[DFT-r2SCAN] Nb2O3 (space group R-3, no. 148), absolute temperature 300 K: median mean free path of heat-carrying phonons = 110 nm, median vg of heat-carrying phonons = 3.6 km/s, thermal-conductivity-weighted median phonon lifetime = 27 ps
[DFT-r2SCAN] Nb2O5 (space group C2): electron effective mass in a direction tilted 14 degrees from the perpendicular to the ab plane = 0.84 mₑ, electron effective mass me* along the b direction = 1.2 mₑ, electron effective mass at 14° from the a axis = 2.3 mₑ; vs measured: Nb2O5 (phase not stated): electron mass = 3 m_e (density-of-states)
[r²SCAN+U] Ba2CuO3 (space group Immm): max. atomic moment = 0.50 Bohr magnetons, saturation magnetization = 0.00 T
[DFT-r2SCAN] Ta2BS (space group P63/mmc, no. 194): imaginary dielectric function ε2 (interband only) at 0.5 eV = 27, imaginary dielectric function ε2 (interband only) at 0.75 eV = 18, imaginary dielectric function ε2 (interband only) at 1 eV = 36, imaginary dielectric function ε2 (interband only) at 1.25 eV = 42, imaginary dielectric function ε2 (interband only) at 1.5 eV = 22, imaginary dielectric function ε2 (interband only) at 2 eV = 13
[DFT-r2SCAN] τ-Al3Ni20B6: absorption cross section per unit volume of a small sphere in water from 400 to 700 nm = 18 μm²/μm³, absorption cross section per unit volume of a small sphere in water from 700 to 1350 nm = 4.8 μm²/μm³
[DFT-r2SCAN] WRh4Zn3 (space group P4/mmm): Re εr at 633 nm wavelength = 16, imaginary part of the dielectric function at 633 nm = 27
[r²SCAN+rVV10] graphite (C) (space group P63/mmc): volume = 8.7 Å^3/atom; vs measured: volume = 8.82 Å³/atom (diffraction)
[DFT-r2SCAN] AlTi3C(3 1 0) slab (space group Pm-3m, no. 221): specific surface energy = 2.51 J/m^2
[DFT-r2SCAN] In5Th3 (space group Cmcm, no. 63): imaginary dielectric function ε2 (interband only) at 3 eV = 12, imaginary dielectric function ε2 (interband only) at 5 eV = 11
[r²SCAN+rVV10] PaSc2Rb2S6 (space group C2/m, no. 12): dE_g/dP = -68.3 meV/GPa, theoretical volume deformation potential of the band gap aV = 2.73 eV, theoretical aV (lowest direct gap) = 2.29 eV, volume dependence of the magnetic moment, ∂ln m/∂ln V = 0.19, hydrostatic bulk modulus = 40.0 GPa
[HSE06+SOC] GaZnCuSe3 (space group Cm, no. 8), mobile holes (h⁺): S (600 K, doping 1e+18 cm⁻³) = 606 μV/K, S (600 K, doping 1e+19 cm⁻³) = 408 μV/K, S (600 K, doping 1e+20 cm⁻³) = 216 μV/K, S (600 K, doping 1e+21 cm⁻³) = 62 μV/K
[DFT-r2SCAN] epsilon1-Cu3Ge(0 1 1) slab (space group Pmmn, no. 59): work function = 4.56 eV; vs measured: Cu3Ge (ε1 (orthorhombic), Pmmn): work function = 4.47 eV (film, epitaxial on c-plane sapphire, twinned, average over surface, KPFM)
[DFT-r2SCAN] AgY8Ge5 (space group I-4, no. 82): formation enthalpy = -0.84 eV/atom
[PET-OMat-S (machine-learned potential)] Zn2PbCs2S4 (space group C2/m, no. 12), +1.6% equibiaxial strain in (001), other strain components zero: energy relative to the unstrained structure = 2.948 meV atom⁻¹, half-trace of the in-plane stress tensor (compression negative) = 0.989 GPa
[DFT-r2SCAN] TaRhSn (space group F-43m), (100) surface, ending in half a plane of Rh over TaSn: work function = 4.01 eV
[DFT-HSE06] CsSnBr3 (space group P4/mbm), +3% biaxial strain in the (001) plane: volume = 41.6 Å^3/atom
[r²SCAN+U] Li12Fe4H4P7O32N (space group P1, no. 1): volume = 9.6 Å^3/atom
[DFT-r2SCAN] CrB-type NbB (space group Cmcm): average linear thermal expansion coefficient at 1000 K = 6.7 ppm/°C, average linear thermal expansion coefficient at 1300 K = 6.8 ppm/°C
[DFT-HSE06] Ga2Si2O7 (space group P21/c, no. 14), gallium-on-silicon antisite (remark: further charges may be stable): acceptor ionization energy (−1/0) = 1.48 eV, (−1/0) charge transition level below the CBM = 4.35 eV
[DFT-r2SCAN] Au3Mg2Sc2 (space group R-3m, no. 166): nearest-neighbour Sc–Au distance = 2.77 angstrom, nearest-neighbour Mg–Au distance = 2.81 angstrom
[DFT-HSE06] Na3HS2O8 (space group P21/c, no. 14): theoretical electronic band gap = 7.18 eV
[r²SCAN+rVV10] film of ScPd3(100) (Pm-3m) on NaErS2(10-14) (R-3m) (remark: this method failed a lab check: work of separation): W_sep = 1.51 J/m^2
[rev-vdW-DF2] InAuS2 (space group Pmn21, no. 31): volume = 25.2 Å^3/atom
[r²SCAN+rVV10] film of WC(10-10) (P-6m2) on SrTiO3(110) (Pm-3m) (remark: this method failed a lab check: work of separation): W_sep = 1.20 J/m^2